DFT results

- CsC2N3 (caesium dicyanamide) (P1, No. 1): r2SCAN+rVV10 mass density 3.02 g cm⁻³, formation energy with respect to competing phases 32 meV atom⁻¹, cohesive energy (E_coh) 5.35 eV/atom
- Al2SeS (R3m): optB88-vdW interlayer sliding barrier 1.09 meV/Å^2, sliding energy barrier (higher value if there are two interlayer gaps) 1.09 meV/Å^2
- Na2GeOS2 (Cmc2_1, No. 36): DFT-r2SCAN volume per atom 21 Å³ per atom
- LiCoS2 (P-3m1, No. 164): DFT-r2SCAN total magnetic moment per atom 0.0 μ_B/atom
- GeTe (germanium(II) telluride), two-dimensional (2D) nanosheet: HSE06@PBE IP 4.5 eV
- HI (P-4): r2SCAN+D4 volume per atom 30 Å³ per atom [experiment: HI (C2/c): volume = 28.91 Å³/atom (diffraction)]
- CaMgZn4As4 (P-3m1): r2SCAN, averaged at 300 K ⟨m_h*⟩ 0.58 m₀
- Ti2O3(SO4) (Pna21): DFT-HSE06 total magnetic moment per atom 0.0 μ_B/atom
- Th2N2S (P-3m1, No. 164), temperature: 300: Boltzmann equation in PET-MAD, on a structure that the potential relaxed and DFT didn't orientationally averaged κ_ph at room temperature from the BTE with MLIP force constants 16.05 W/mK, κ_L along the highest-κ_L direction (BTE, MLIP, 300 K) 17.70 W/mK, LTC in the most thermally resistive direction at room temperature from the phonon Boltzmann equation with MLIP force constants 12.75 W/mK, ratio of largest to smallest principal lattice thermal conductivity at room temperature from the phonon Boltzmann equation with a machine-learnt potential 1.39, directionally averaged lattice thermal conductivity κ_L of the isotopically pure crystal at room temperature from the phonon BTE with an ML potential 16.09 W/mK, mode-averaged relative phonon linewidth ⟨Γ/ω⟩ (MLFF + BTE, 300 K) 0.8 %
- Ca2ScSbO6 (R3, No. 146): DFT-r2SCAN computed min. direct gap 4.72 eV
- CsBa2PtAg5 (P-6m2, No. 187): DFT-r2SCAN formation energy with respect to competing phases 63 meV atom⁻¹
- YPt5 (P6/mmm, No. 191): WC+SOC density of electronic states g(E) within roughly 0.2 eV on either side of the Fermi level 0.709 states/eV per atom
- InGaSeTe (R3m, No. 160), two-dimensional (2D) nanosheet, 2 layers: DFT-HSE06 (remark: doubtful) surface IP 5.2 eV
- TlAsTe2 (R-3m): r2SCAN+rVV10 computed min. direct gap 0.47 eV
- D019 Ti3Sn: rev-vdW-DF2 density of electronic states g(E) within roughly 0.2 eV on either side of the Fermi level 1.063 states/eV per atom
- Si5C4Ge (Cm, No. 8): r2SCAN+D3(BJ) density of electronic states g(E) within roughly 0.4 eV on either side of the Fermi level 0.091 states/eV per atom
- TbAg2Si2 (I4/mmm, No. 139): DFT-PBEsol fully quasi-harmonic average linear thermal expansivity at room temperature using the PBEsol functional 13.7 ×10⁻⁶ K⁻¹
- NaBeAlP2 (P2/m): DFT-HSE06 computed energy band gap 2.1 eV
- (110)-oriented TiTaAl2 surface (Pmmm, No. 47), 6.9 Å film: DFT-PBEsol workfunction 4.5 eV
- Cs2ZnOs(CN)6 (Fm-3m, No. 225): r2SCAN+rVV10 mass density 3.81 g cm⁻³, formation energy with respect to competing phases -22 meV atom⁻¹, cohesive energy (E_coh) 5.69 eV/atom
- hcp Mg (P63/mmc): DFT-r2SCAN elastic stiffness constant C13 21.39 GPa, elastic stiffness constant C33 75.35 GPa, elastic stiffness constant C44 22.00 GPa, unscreened plasma energy averaged over polarisation directions 7.377 eV, bare in-plane plasma frequency ω_p,ab 7.162 eV, unscreened plasma frequency along c 7.789 eV [experiment: C13 = 21.7 GPa (single crystal, 298 K, adiabatic, ultrasonic pulse), C33 = 61.5 GPa (single crystal), C44 = 16.6 GPa (hcp, single crystal, 298 K)]
- zinc blende aluminum monophosphide: HSE06+D3 enthalpy of formation -0.7 eV/atom [experiment: formation enthalpy = -39.8 kcal/mol (298 K)]
- HfTiH3 (R3m): DFT-PBEsol total magnetic moment per atom 0.0 μ_B/atom
- Al3AsO6 (R-3, No. 148): r2SCAN+rVV10 shear modulus G 51 GPa, Young's modulus of elasticity 125 GPa